Computed values

r²SCAN predicts that monoclinic copper nickel oxide CuNiO2 (C2/m, No. 12) has a volume per atom of 9.5 Å3/atom.
r²SCAN predicts that hexagonal LiMgGa4 intermetallic (P-6m2, No. 187) has a volume per atom of 17.7 Å3/atom.
r²SCAN predicts that tetragonal sodium calcium palladium hydride NaCa2Pd3H2 (P4/mmm, No. 123) has a volume per atom of 15.9 Å3/atom.
r²SCAN+U gives rhombohedral TiV(BO3)2 (R-3, No. 148) a volume per atom of 9.2 Å3/atom.
Experiment gives LiZnN (F-43m) a volume of 9.67 Å³/atom (diffraction). GGA-PBEsol gives LiZnN (F-43m) a volume per atom of 9.5 Å3/atom.
r²SCAN+rVV10 predicts that tetragonal ordered CaMn2As1.5P0.5 (P4mm, No. 99) has a volume per atom of 19.5 Å3/atom.
When PbF2 (Fm-3m) is measured, the volume is 18.02 Å³/atom (diffraction). GGA-PBEsol gives hexagonal lead difluoride (P6_3mc, No. 186) a volume per atom of 16.9 Å3/atom.
GGA-PBE predicts that trigonal K4Fe4O7Cl2 (P-3, No. 147) has a volume per atom of 20.7 Å3/atom.
r²SCAN+rVV10 gives BeBrCl (Cmmm) a volume per atom of 23.2 Å3/atom.
r²SCAN gives hexagonal Zr5Sn4 intermetallic (P6_3/mcm, No. 193) a volume per atom of 22.3 Å3/atom.
GGA-PBEsol gives tetragonal Ti2CrMoAl12 intermetallic (P4/mmm, No. 123) a volume per atom of 15.0 Å3/atom.
r²SCAN+U gives BaCaCo2O5 (P4mm) a volume per atom of 12.4 Å3/atom.
Experiment gives ZnO (P63mc) a volume of 11.90 Å³/atom (293 K, diffraction). PET-OMat-S (machine-learned potential) predicts that B3 zinc(II) oxide has a volume per atom of 12.4 Å3/atom.
GGA-PBE gives rhombohedral lithium iridium tungsten oxide Li2IrWO6 (R-3, No. 148) a volume per atom of 10.4 Å3/atom.
r²SCAN+rVV10 gives Tl2MnCr2O6 (P21/c) a volume per atom of 13.1 Å3/atom.
In experiments on TiTc (Pm-3m), the volume is 15.04 Å³/atom (diffraction). GGA-PBEsol predicts that cubic TiTc intermetallic (Pm-3m, No. 221) has a volume per atom of 14.4 Å3/atom.
GGA-PBE predicts that In3Ga3P5As (Cm) (2 + 2 superlattice) has a volume per atom of 24.3 Å3/atom.
When Cu (Fm-3m) at ambient pressure is measured, the volume is 11.60 Å³/atom (diffraction). GGA-PBE gives Cu (Fm-3m) (at 4.5 GPa) a volume per atom of 11.7 Å3/atom.
r²SCAN predicts that monoclinic gadolinium ruthenium germanide Gd2RuGe2 (C2/m, No. 12) has a volume per atom of 21.1 Å3/atom.
GGA-PBEsol gives HfSiC2 (P3m1) a volume per atom of 13.0 Å3/atom.
r²SCAN gives Mg2RhSb (Fm-3m) a volume per atom of 18.3 Å3/atom.
When BeO (P42/mnm) is measured, the volume is 6.97 Å³/atom (diffraction). PBEsol+D3(BJ) gives BeO (P42/mnm) a volume per atom of 7.0 Å3/atom.
PET-OMAD-S (machine-learned potential) gives zinc-blende beryllium telluride a volume per atom of 22.1 Å3/atom.
r²SCAN predicts that trigonal Li2ReRu2Rh3 intermetallic (P3m1, No. 156) has a volume per atom of 13.7 Å3/atom.